Simulation summary

Task: estimate the DFT (r2SCAN) result for Hf2Ge (space group I4/mcm) (-0.75% biaxial strain in the (001) plane).
Answer: density of states within about 0.2 eV of the Fermi level 0.346 states/eV per atom, energy relative to the unstrained cell 2.041 meV/atom and mean in-plane stress, positive in tension -2.350 GPa

Task: estimate the AM05 result for the (11-20) surface of HfZr (space group P-6m2) (6.3 Å film) (remark: doubtful).
Answer: density of states within about 0.2 eV of the Fermi level 1.065 states/eV per atom

In experiments on unstrained Ag (Fm-3m), the plasma energy is 9 eV (approximate, Drude plasma energy), the plasma energy is 9.2 eV (Drude plasma energy) and the plasma energy is 8.81 eV.
Q: What does DFT (PBEsol) give for 4H-Ag (space group P63/mmc) (-3% biaxial strain in the (0001) plane)?
A: The density of states within about 0.2 eV of the Fermi level is 0.268 states/eV per atom, the mean Fermi velocity is 13.91 10⁵ m/s, the Drude plasma energy (mean over directions) is 9.207 eV, the Drude plasma energy (in the basal plane) is 9.282 eV, the Drude plasma energy (along c) is 9.053 eV and the resistivity times mean free path, ρλ (mean over directions) is 8.210 10⁻¹⁶ Ω m².

Q: What does PW91 give for NbHfCN (space group P3m1)?
A: The density of states within about 0.2 eV of the Fermi level is 0.177 states/eV per atom and the mean Fermi velocity is 4.651 10⁵ m/s.

Q: What does revPBE give for MoSi2-type PdTi₂?
A: The density of states within about 0.2 eV of the Fermi level is 0.682 states/eV per atom and the mean Fermi velocity is 3.912 10⁵ m/s.

Q: What does LDA (VWN) give for Cu₂La (space group P6/mmm)?
A: The density of states within about 0.2 eV of the Fermi level is 0.611 states/eV per atom and the mean Fermi velocity is 5.430 10⁵ m/s.

Task: estimate the DFT (r2SCAN) result for infinite-layer CuCaO₂ (biaxially strained by +2% in the (100) plane).
Answer: density of states within about 0.2 eV of the Fermi level 0.173 states/eV per atom, mean Fermi velocity 6.804 10⁵ m/s, Drude plasma energy (mean over directions) 4.299 eV, resistivity times mean free path, ρλ (mean over directions) 18.88 10⁻¹⁶ Ω m², energy relative to the unstrained cell 6.466 meV/atom and mean in-plane stress, positive in tension 4.245 GPa

Task: estimate the DFT (PBE) result for Ag₂Sc (space group I4/mmm) (at the lattice parameters of ScCu₂).
Answer: density of states within about 0.2 eV of the Fermi level 0.331 states/eV per atom and mean Fermi velocity 5.655 10⁵ m/s

Task: estimate the DFT (r2SCAN) result for LiAg (space group I4₁/amd).
Answer: density of states within about 0.2 eV of the Fermi level 0.311 states/eV per atom and mean Fermi velocity 9.224 10⁵ m/s

Task: estimate the AM05 result for fluorite-type TiH₂ ((001) plane strained biaxially by +2%, remaining dimensions unchanged).
Answer: density of states within about 0.2 eV of the Fermi level 0.577 states/eV per atom, mean Fermi velocity 1.906 10⁵ m/s, Drude plasma energy (mean over directions) 2.797 eV, Drude plasma energy (in the basal plane) 2.836 eV, Drude plasma energy (along c) 2.717 eV and resistivity times mean free path, ρλ (mean over directions) 12.00 10⁻¹⁶ Ω m²

Task: estimate the DFT (r2SCAN) result for SnB₃ (space group R-3m).
Answer: density of states within about 0.2 eV of the Fermi level 0.225 states/eV per atom

Q: What does DFT (LDA) give for SnPdAg₂ (space group Pmmn)?
A: The density of states within about 0.2 eV of the Fermi level is 0.365 states/eV per atom.

Experimentally, unstrained Ti (P63/mmc) has a plasma energy of 2.52 eV (Drude fit by eye to infrared optical constants).
Task: estimate the DFT (PBEsol) result for alpha-Ti (space group P6₃/mmc) (biaxially strained by -1.6% in the (0001) plane).
Answer: density of states within about 0.2 eV of the Fermi level 1.060 states/eV per atom, mean Fermi velocity 2.575 10⁵ m/s, Drude plasma energy (mean over directions) 3.871 eV, Drude plasma energy (in the basal plane) 3.758 eV, Drude plasma energy (along c) 4.087 eV and resistivity times mean free path, ρλ (mean over directions) 11.58 10⁻¹⁶ Ω m²

As measured, Pt (Fm-3m) has a plasma energy of 5.15 eV (Drude fit by eye to infrared optical constants).
Q: What does DFT (PBE) give for Pt?
A: The density of states within about 0.2 eV of the Fermi level is 1.883 states/eV per atom, the mean Fermi velocity is 4.063 10⁵ m/s, the Drude plasma energy (mean over directions) is 8.510 eV and the resistivity times mean free path, ρλ (mean over directions) is 3.584 10⁻¹⁶ Ω m².

Task: estimate the PW91 result for NbRu2 (space group I4/mmm).
Answer: density of states within about 0.2 eV of the Fermi level 0.827 states/eV per atom and mean Fermi velocity 4.298 10⁵ m/s

Task: estimate the DFT (PBE) result for Al₃Ag (space group Cmmm) (at the lattice parameters of CuAl₃).
Answer: density of states within about 0.2 eV of the Fermi level 0.344 states/eV per atom

Task: estimate the DFT (PBEsol) result for KBiNb2O6 (space group I-42m).
Answer: density of states within about 0.2 eV of the Fermi level 0.326 states/eV per atom

Q: What does WC give for L12 PdCu3 (space group Pm-3m) (-0.8% biaxial strain in the (001) plane)?
A: The density of states within about 0.2 eV of the Fermi level is 0.377 states/eV per atom.

Task: estimate the DFT (PBEsol) result for Zn₂SrSb₂ (space group P-3m1).
Answer: density of states within about 0.2 eV of the Fermi level 0.042 states/eV per atom

Q: What does r2SCAN+rVV10 give for a sheet of CrSe₂ (bilayer, one layer rotated by 180°, Se directly above Se)?
A: The density of states within about 0.2 eV of the Fermi level is 0.596 states/eV per atom, the spin polarisation near the Fermi level is 71.68 %, the largest spin moment on one atom is 2.632 μB and the binding energy of the two layers is 0.218 J/m².

Q: What does DFT (PBE) give for TaTiB₂ (space group P4/mmm) (at the lattice parameters of TiTaC₂)?
A: The density of states within about 0.2 eV of the Fermi level is 0.298 states/eV per atom and the mean Fermi velocity is 7.635 10⁵ m/s.

Q: What does DFT (PBE) give for AlAg (space group P3m1) (remark: doubtful)?
A: The density of states within about 0.2 eV of the Fermi level is 0.302 states/eV per atom and the mean Fermi velocity is 7.541 10⁵ m/s.

Q: What does DFT (PBE) give for TaZrB₂ (space group P4/mmm) (at the lattice parameters of ZrTaC₂)?
A: The density of states within about 0.2 eV of the Fermi level is 0.289 states/eV per atom and the mean Fermi velocity is 8.164 10⁵ m/s.

Q: What does WC give for B2 AlCo (biaxially strained by -0.5% in the (001) plane)?
A: The density of states within about 0.2 eV of the Fermi level is 0.400 states/eV per atom and the mean Fermi velocity is 2.948 10⁵ m/s.